First-principles data

PbV5 (Cmmm, #65) / r²SCAN / density of states within about 0.2 eV of the Fermi level: 0.861 states/eV per atom
GaAsSb (12.5% Sb)–GaAs heterointerface on a (110) GaAs substrate / HSE06 + spin-orbit coupling / electron barrier from the first layer into the second: 0.006 eV / hole barrier from the first layer into the second: 0.225 eV / computed first layer's gap: 1.073 eV / computed second layer's gap: 1.304 eV
B5IMg8N10 (Imma, #74) / r²SCAN / energy of formation: -1.12 eV per atom
Er(SeO3)F (P21/c) / r²SCAN / strongest infrared line: 747 cm-1 / strongest infrared line's intensity: 600 km/mol / total infrared intensity: 3276 km/mol / highest polar longitudinal frequency: 875 cm-1
IrNiY (Imma, #74) / r²SCAN (remark: metallic, and in good metals electrons carry most of the heat) / bulk over shear modulus: 2.63 / longitudinal sound speed: 4.75 km/s / transverse sound speed: 2.38 km/s / mean sound speed: 2.67 km/s / Debye temperature: 313 K / minimum lattice thermal conductivity: 0.82 W/(m K)
omega-Ta / SCAN / computed band gap: 0.00 eV [experiment: Ta (Im-3m): band gap = 0 eV (a metal, no gap)]
AuBa (Cmcm, #63) / r²SCAN / field gradient Vzz (Ba): 2.37 ×10²¹ V/m² / field gradient's asymmetry (Ba): 0.56 / quadrupole coupling size (Ba): 13.5 MHz / highest NQR line (Ba): 7.12 MHz
IrPdRhTa (Pmmm, #47) / r²SCAN / interband ε2 (0.5 eV): 20 / interband ε2 (0.75 eV): 29 / interband ε2 (1 eV): 32 / interband ε2 (1.25 eV): 33 / interband ε2 (1.5 eV): 30 / interband ε2 (2 eV): 35